Computed values

compound, symmetry, method, remark, volume [Å³/atom], expt.
Sr2Mn4PbGe3, Amm2, r²SCAN, doubtful: it relaxed to a cell whose proportions differ from the given one's by over 8%, 22.4, -
CaGaSb, Cmcm, r2SCAN+rVV10, -, 27.1, -
AlNbO3, C2/m, r²SCAN, -, 11.1, -
LuZrGe4, Amm2, r²SCAN, -, 19.1, -
PdTe5, P2/m, r2SCAN+SOC, -, 29.8, -
Sn3SeTe2, C2/m, r²SCAN, -, 30.5, -
SrPt2B2, Fddd, PBEsol, -, 15.8, -
PtPdAl2, Fm-3m, r²SCAN, -, 14.3, -
ordered ScRh2In0.5Ga0.5, P4/mmm, r²SCAN, -, 15.6, -
olivine LiMnPO4, -, r2SCAN0, -, 10.6, volume 10.81 Å³/atom (diffraction)
NaGdCl4, P-1, r2SCAN+rVV10, -, 24.8, -
Cu2Zn5Ga12, C2/m, r²SCAN, -, 17.2, -
FeRh4CuGa2, P4/mmm, r²SCAN, -, 13.3, -
AcZr2N3, Immm, r²SCAN, -, 15.2, -
LiTl2AsI6, R3, r2SCAN+rVV10, -, 36.4, -
ordered Mg0.5Cd0.5B2, Pmmm, PET-MAD-S 1.6 (machine-learned potential), -, 10.3, -